{"compound": "BGaP2", "space_group": "P-4m2", "method": "PET-OMAD-S (machine-learned potential)", "volume per atom [A^3/atom]": 15}
{"compound": "monoclinic SbS2", "space_group": "C2/m, monoclinic", "method": "r2SCAN+rVV10", "volume per atom [A^3/atom]": 24}
{"compound": "monoclinic Li3SrAlS4", "space_group": "P21/m, monoclinic", "method": "r2SCAN+rVV10", "volume per atom [A^3/atom]": 21}
{"compound": "K2As2SnS6", "space_group": "P-3", "observed": "volume = 25.59 Å³/atom (293 K, diffraction)", "method": "LDA", "volume per atom [A^3/atom]": 24}
{"compound": "monoclinic barium azide (Ba(N3)2)", "space_group": "P21/m, monoclinic", "method": "r2SCAN+rVV10", "volume per atom [A^3/atom]": 16}
{"compound": "rock-salt lanthanum monosulfide", "observed": "volume = 24.24 Å³/atom (diffraction)", "method": "SCAN", "volume per atom [A^3/atom]": 25}
{"compound": "CuAu-ordered GaP0.5As0.5", "system": "+1.5% biaxial strain in the (001) plane", "method": "PBE+D3", "volume per atom [A^3/atom]": 23}
{"compound": "orthorhombic LuGa2", "space_group": "Imma, orthorhombic", "method": "r2SCAN", "volume per atom [A^3/atom]": 19}
{"compound": "Rb5Mn6Sb4As2", "space_group": "I4/mmm", "method": "PBE", "volume per atom [A^3/atom]": 33}
{"compound": "Mg2NiReO6", "space_group": "R3", "method": "r2SCAN+U+rVV10", "volume per atom [A^3/atom]": 10}
{"compound": "LuRu3Si2", "space_group": "P6/mmm", "method": "r2SCAN", "volume per atom [A^3/atom]": 16}
{"compound": "tetragonal TaCo2Al", "space_group": "P4/mmm, tetragonal", "method": "r2SCAN", "volume per atom [A^3/atom]": 13}